First-principles data

[r²SCAN] Hf6NbRh5 (space group Immm): calculated band gap including spin-orbit coupling = 0.00 eV
[r²SCAN] Sr2Zn5In (space group Cmcm, no. 63): avg. Bader vol. (Sr) = 19.7 Å^3, avg. Bader vol. (Zn) = 21.2 Å^3, avg. Bader vol. (In) = 35.4 Å^3
[r²SCAN] Sr2MnRhO6 (space group I4/m): Curie point = 225 K, mean-field ordering temperature = 259 K, paramagnetic Curie–Weiss temperature = 259 K, energy span of the magnon dispersion = 46 meV
[r2SCAN+U] Cd2FeGeO4 (space group P1, no. 1): minimum germanium–oxygen bond distance d_min = 1.76 Å, minimum iron–oxygen bond distance d_min = 2.05 Å, minimum cadmium–oxygen bond distance d_min = 2.29 Å
[r²SCAN] MnFe2NiN (space group P4/mmm, no. 123): magnitude of the N quadrupole coupling constant = 0.075 MHz, highest N NQR frequency = 0.056 MHz
[MVS] GdO2 (space group C2/m): magnetic moment = 2.33 μ_B/atom
[r²SCAN] Hf4Ta2Al3C3 (space group C2/c): mean Bader charge on hafnium atoms = 1.56 e, mean Bader charge on tantalum atoms = 1.09 e, mean Bader charge on aluminum atoms = -0.68 e, mean Bader charge on carbon atoms = -2.13 e
[r²SCAN] sederholmite (NiSe): calculated E_gap = 0.00 eV
[r²SCAN] FrMn5Se8 (space group C2/m, no. 12): mean Bader charge on francium atoms = 0.81 e, mean Bader charge on manganese atoms = 1.19 e, mean Bader charge on selenium atoms = -0.84 e
[LDA] CsAsN2 (space group Fd-3m, no. 227): lowest zone-center optical phonon frequency (negative if imaginary) = -245.4 cm⁻¹
[r²SCAN] Sr6GaN5 (space group P63/mcm), at 300 K: lattice component of thermal conductivity (κ_l) = 3.4 W/m·K, lattice contribution to thermal conductivity in the isotopically pure limit = 3.4 W/m·K, lattice thermal conductivity at a grain size of 100 nm = 2.5 W/m·K, lattice heat diffusivity = 1.9 mm²/s, C_V/V = 1.75 MJ/(m³ K), C_v-weighted anharmonic phonon linewidth as % of frequency = 2.9
[the Hubbard-I limit (on PBEsol, with multiplets scaled to measurement)] Ce5Nb2O12 (space group C2/m, no. 12): valence state of the f-block ion (Hubbard-I limit) = 3, Hubbard-I charge-transfer energy Δ_CT (filled bands → f shell) = 7.0 eV
[Boltzmann equation in r2SCAN] Mg3N2 (space group Ia-3), temperature: 300: mean phonon thermal conductivity at 300 K calculated with the r2SCAN functional = 14.5 W/m·K, lowest principal lattice thermal conductivity at 300 K from the phonon Boltzmann equation with r2SCAN force constants = 14.47 W/m·K, ratio of largest to smallest principal lattice thermal conductivity at 300 K from the phonon Boltzmann equation at the r²SCAN level = 1.00, average frequency-normalised phonon linewidth at 300 K (Boltzmann transport, r2SCAN) = 1.07 %, wave-like tunneling fraction of the lattice thermal conductivity at 300 K from the Boltzmann transport equation with r2SCAN = 7.19 %
[r2SCAN+rVV10] AgMgSnSe4 (space group Imma): shear modulus G = 15.7 GPa, elastic modulus = 42.3 GPa, ν = 0.35, calculated density = 5.65 g/cc, bulk modulus = 38.1 GPa, universal anisotropy index (5G_V/G_R + K_V/K_R − 6) = 1.6
[HSE06] CuTaTeO6 (space group C2/m, no. 12), non-spin-polarized: calculated minimum direct band gap = 1.13 eV, calculated density = 6.60 g/cc
[PET-OMAD-S+D3(BJ) (machine-learned potential)] kesterite Cu2ZnGeS4, +3% biaxial strain in (100), no Poisson relaxation: strain-induced change in total energy = 17.67 meV/atom, average in-plane normal stress (+ tensile, − compressive) = 5.002 GPa
[r²SCAN] AgPdGaO4 (space group Imma, no. 74): strongest IR peak position = 469 cm⁻¹, IR intensity of the most intense mode = 997 km/mol, sum of infrared (IR) band intensities = 3730 km/mol, highest LO frequency of the IR-active modes = 642 cm⁻¹
[PBEsol] Hf2MoPd (space group P4/mmm, no. 123): lowest zone-center optical phonon frequency (negative if imaginary) = 82.06 cm⁻¹
[r2SCAN+rVV10 with HSE06 band edges] cubic ScPd3 (100)/orthorhombic Ba2In2O5 (100) interface (remark: this method failed a lab check: a barrier's change between two metals on one substrate): barrier height Φ_Bn = 0.49 eV, barrier height Φ_Bp = 1.69 eV
[LDA] 1T-SiTe2 (space group P-3m1, no. 164), (0001) plane strained biaxially by -1.2% (remark: doubtful): N(E) within ~0.2 eV of E_F = 0.452 states/eV per atom, Fermi-surface average of v_F = 6.281 10⁵ m/s
[r2SCAN+U] K2Mn(SeO4)2·2H2O (space group P-1, no. 2): principal component of the electric field gradient at the potassium site = 1.31 ×10²¹ V/m², EFG asymmetry (K) = 0.51, magnitude of the K quadrupole coupling constant = 1.91 MHz, highest K NQR frequency = 0.995 MHz, principal component of the electric field gradient at the manganese site = 1.92 ×10²¹ V/m², EFG asymmetry (Mn) = 0.62
[r2SCAN+rVV10] K2AsTe2 (space group Pnma, no. 62): K 3p orbital occupancy per atom = 6.0, occupied K 3p band centre relative to the VBM = -13.98 eV, As 4s orbital occupancy per atom = 1.8, occupied As 4s band centre relative to the VBM = -10.75 eV, As 4p orbital occupancy per atom = 3.2, occupied As 4p band centre relative to the VBM = -3.44 eV
[r2SCAN+U] BaCrF4 (space group I4/mcm, no. 140): principal component of the electric field gradient at the barium site = 5.18 ×10²¹ V/m², EFG asymmetry (Ba) = 0.00, magnitude of the Ba quadrupole coupling constant = 29.5 MHz, highest Ba NQR frequency = 14.8 MHz, principal component of the electric field gradient at the chromium site = 2.25 ×10²¹ V/m², EFG asymmetry (Cr) = 0.25
[r²SCAN] Fe4Rh2GaSi (space group P-4m2, no. 115): avg. Bader vol. (Fe) = 10.8 Å^3, avg. Bader vol. (Rh) = 16.2 Å^3, avg. Bader vol. (Ga) = 11.7 Å^3, avg. Bader vol. (Si) = 11.7 Å^3
[HSE06] MnZnF4 (space group Pnc2, no. 30) (remark: not the ground state): maximum local spin moment = 4.444 μB
[r²SCAN] SrClBr (space group Pm, no. 6), neutral missing Sr atom (next to 4 Br and 3 Cl), 24-atom supercell: average outward breathing displacement of the defect's nearest neighbours = -0.170 Å, largest displacement magnitude among host-lattice atoms = 2.341 Å
[HSE06] BaSrAg2SbAs (space group C2/m): calculated density = 6.222 g/cc, ⟨d_NN⟩ = 2.930 Å, unit-cell edge length a = 19.46 Å, lattice parameter b = 4.714 Å, unit cell dimension c = 8.170 Å, conventional unit cell angle β = 114.8 deg
[r²SCAN] CaRhH6 (space group R-3m): calculated density = 3.639 g/cc, ⟨d_NN⟩ = 1.762 Å, unit-cell edge length a = 4.875 Å, unit cell dimension c = 9.914 Å, mean radius of the first coordination shell around the hydrogen site = 1.638 Å
[r2SCAN+rVV10 with HSE06 band edges] 1T-HfS2 (space group P-3m1), interstitial Hf (remark: further charges may be stable): (4+/3+) level relative to the valence band maximum = 1.23 eV, (4+/3+) level's depth below the conduction band minimum = 0.63 eV
[r²SCAN] Sc2TaRu3 (space group Cmmm, no. 65) (remark: metallic, and in good metals electrons carry most of the heat): Pugh ratio (K/G) = 1.97, longitudinal wave speed c_L = 5.68 km/s, speed of sound (transverse waves) = 3.12 km/s, average sound velocity = 3.48 km/s, θ_D = 411 K, κ_min = 1.0 W/m·K
[PBEsol] Sr3Au2Sn2 (space group C2/m, no. 12): N(E) within ~0.2 eV of E_F = 0.456 states/eV per atom, arithmetic mean of the Voigt and Reuss shear moduli = 20.65 GPa, aggregate Young's modulus Y (VRH) = 53.39 GPa, ν_VRH = 0.293, longitudinal wave speed c_L in a polycrystal = 3.145 km/s, transverse elastic wave velocity in the polycrystal = 1.703 km/s
[G₀W₀@r2SCAN] Na2Se2O7 (space group P-1): fast impact-ionisation onset E_onset (electrons, G0W0) = 13.4 eV, hole energy at the onset of rapid impact ionization from G₀W₀ = 10.6 eV, electron lifetime τ(E_c + 15 eV) from G_0W_0 = 5.37 fs, calculated G0W0 band gap used for the impact ionization rates = 7.10 eV